First-principles data

## Mn3Cr3Ge2 in R32, No. 155
r2SCAN results
E_f: 0.19 eV per atom

## Ba3ZnN2O in P4/mmm, No. 123
r2SCAN results
E_f: -1.22 eV per atom

## Bi2Ta3Te5 in I-43m
r2SCAN+rVV10 results
E_f: -0.26 eV per atom

## NdB3C3 in R-3c, No. 167
r2SCAN results
E_f: -0.29 eV per atom

## Mn4VFeGe2N2 in I422, No. 97
r2SCAN results
remark: doubtful: it includes the strain energy of another functional's geometry
E_f: -0.25 eV per atom

## Ti2N2Se in P-3m1, No. 164
vdW-DF2 results
E_f: -1.54 eV per atom

## CaNiAs2 in P4/nmm
r2SCAN results
E_f: -0.75 eV per atom

## ZnGeP2 in R3m, No. 160
PET-OMAD-S (machine-learned potential) results
E_f: -0.14 eV per atom
measured: ZnGeP2 (I-42d): formation enthalpy = -96.7 kJ/mol

## Cu2In2Se3S in C2, No. 5
r2SCAN results
E_f: -0.58 eV per atom

## Pb3Sn3S2Se4 in P-3m1, No. 164
LAK results
remark: doubtful: it includes the strain energy of another functional's geometry
E_f: -0.52 eV per atom

## CaHfZrN3 in P3m1, No. 156
r2SCAN results
E_f: -1.85 eV per atom

## PdCd2In in P6_3/mmc, No. 194
r2SCAN results
E_f: -0.31 eV per atom

## Na2Zn2Si2O7 in Ama2, No. 40
r2SCAN+rVV10 results
E_f: -2.44 eV per atom

## AuAsTe in C2/m
SCAN+rVV10 results
remark: doubtful: it includes the strain energy of another functional's geometry
E_f: -0.02 eV per atom

## YSc4InN6 in P3m1
rMS-RPBEl results
remark: doubtful: it includes the strain energy of another functional's geometry
E_f: -1.37 eV per atom

## NaGeTaO5 in C2/c, No. 15
r2SCAN results
E_f: -2.50 eV per atom

## V2WRu3 in P4/mmm, No. 123
r2SCAN results
E_f: -0.17 eV per atom

## Cs4Ge(P2Se6)2 in Pca21
revPBE results
remark: it relaxed far from the starting structure
E_f: -0.57 eV per atom

## C16H10BrNO4 in P-1, No. 2
r2SCAN+rVV10 results
E_f: -0.06 eV per atom

## Cs2RbAlH6 in Fm-3m, No. 225
r2SCAN results
E_f: -0.33 eV per atom

## Na2SrPuF8 in I-4m2, No. 119
r2SCAN results
E_f: -3.73 eV per atom

## BaCrO4 in Pnma
r2SCAN results
E_f: -2.58 eV per atom
measured: formation enthalpy = -1428 kJ/mol (298 K)

## Sc5In2N7 in C2/m, C2/m order with 33% unlike pairs
PET-OMAD-S (machine-learned potential) results
E_f: -1.43 eV per atom

## Ba2Ir3CuSb4 in P-4m2, No. 115
r2SCAN results
E_f: -0.57 eV per atom

## ScSbSe in P4/nmm, No. 129
r2SCAN results
E_f: -1.25 eV per atom

## Pt3Te4 in R3m, No. 160
r2SCAN+rVV10 results
E_f: -0.39 eV per atom

## Pt3Au3NiSn in Amm2, No. 38
PBEsol results
E_f: -0.09 eV per atom

## Sr3Ga4O9 in P-1, No. 2
r2SCAN results
E_f: -2.55 eV per atom

## Ca4BiI5 in C2/m, No. 12
r2SCAN+rVV10 results
E_f: -1.67 eV per atom

## L21 Ni2MnIn
optB88-vdW results
E_f: -0.08 eV per atom
measured: formation enthalpy = -98 kJ/mol (by direct reaction calorimetry)

## NbAu2 in P6/mmm, No. 191
revPBE+D3 results
E_f: -0.17 eV per atom

## ZrAu6Al in C2/m
r2SCAN results
E_f: -0.35 eV per atom